DFT results

crystal & symmetry & theory & result & experiment \\
\hline
MgIn2Sn & Cmmm & r2SCAN meta-GGA & crystal binding energy relative to isolated atoms 2.45 eV/atom; DOS(E$_F$) 0.39 per eV per atom; unenhanced Sommerfeld coefficient γ 3.72 mJ/(mol K²); crystallographic density D$_x$ 6.21 g cm⁻³; formation energy per atom including spin-orbit coupling -0.008 eV/atom & - \\
ordered Mg$_{0.75}$Zn$_{0.25}$Pt & #139 & r2SCAN meta-GGA & energy above the convex hull 0.0 meV/atom; crystal binding energy relative to isolated atoms 4.51 eV/atom; DOS(E$_F$) 0.21 per eV per atom; unenhanced Sommerfeld coefficient γ 0.98 mJ/(mol K²); crystallographic density D$_x$ 12.65 g cm⁻³; formation energy per atom including spin-orbit coupling -0.812 eV/atom & - \\
Cu-Au compound CuAu & #12 & r2SCAN meta-GGA & energy above the convex hull 16 meV/atom; crystal binding energy relative to isolated atoms 3.70 eV/atom; DOS(E$_F$) 0.25 per eV per atom; unenhanced Sommerfeld coefficient γ 1.18 mJ/(mol K²); crystallographic density D$_x$ 14.89 g cm⁻³; formation energy per atom including spin-orbit coupling -0.050 eV/atom & CuAu (tetra-auricupride, P4/mmm): density 15.03 g/cm³; CuAu (P4/mmm): formation enthalpy -17.99 kJ/mol (320 K, liquid tin solution calorimetry) \\
Sc12FeAl3 & Cmmm & r2SCAN meta-GGA & energy above the convex hull 81 meV/atom; crystal binding energy relative to isolated atoms 4.14 eV/atom; DOS(E$_F$) 0.78 per eV per atom; unenhanced Sommerfeld coefficient γ 29.6 mJ/(mol K²); crystallographic density D$_x$ 3.25 g cm⁻³ & - \\